At the r²SCAN, quasi-harmonic to first order level, Rb6CaF8 in Fm-3m, no. 225 shows a mean linear thermal expansion coefficient at 300 K from r2SCAN of 28.1 ppm/K, an average Grüneisen parameter at 300 K (r2SCAN) of 1.38 and a r2SCAN thermal pressure coefficient at 300 K of 2.33 MPa/K.
According to r²SCAN, quasi-harmonic to first order, weberite Ca2Sb2O7 has a mean linear thermal expansion coefficient at 300 K from r2SCAN of 7.52 ppm/K, a r²SCAN mean coefficient of linear thermal expansion (CLTE) between 300 and 1000 K of 8.9 ppm/K, an average Grüneisen parameter at 300 K (r2SCAN) of 1.39 and a r2SCAN thermal pressure coefficient at 300 K of 3.42 MPa/K. Measurements on it find a linear thermal expansion coefficient of 9.07 10⁻⁶/K (298 to 1273 K, in situ high-temperature powder X-ray diffraction).
According to r²SCAN, quasi-harmonic to first order, Os11IrSi12 in P4/mmm has a mean linear thermal expansion coefficient at 300 K from r2SCAN of 7.4 ppm/K, a r²SCAN mean coefficient of linear thermal expansion (CLTE) between 300 and 1000 K of 8.0 ppm/K, an average Grüneisen parameter at 300 K (r2SCAN) of 2.36 and a r2SCAN thermal pressure coefficient at 300 K of 6.85 MPa/K.
According to r²SCAN, quasi-harmonic to first order, ErCu6Al6 in Immm, no. 71 has a mean linear thermal expansion coefficient at 300 K from r2SCAN of 13.0 ppm/K, a r²SCAN mean coefficient of linear thermal expansion (CLTE) between 300 and 1000 K of 13.8 ppm/K, an average Grüneisen parameter at 300 K (r2SCAN) of 1.78 and a r2SCAN thermal pressure coefficient at 300 K of 4.78 MPa/K.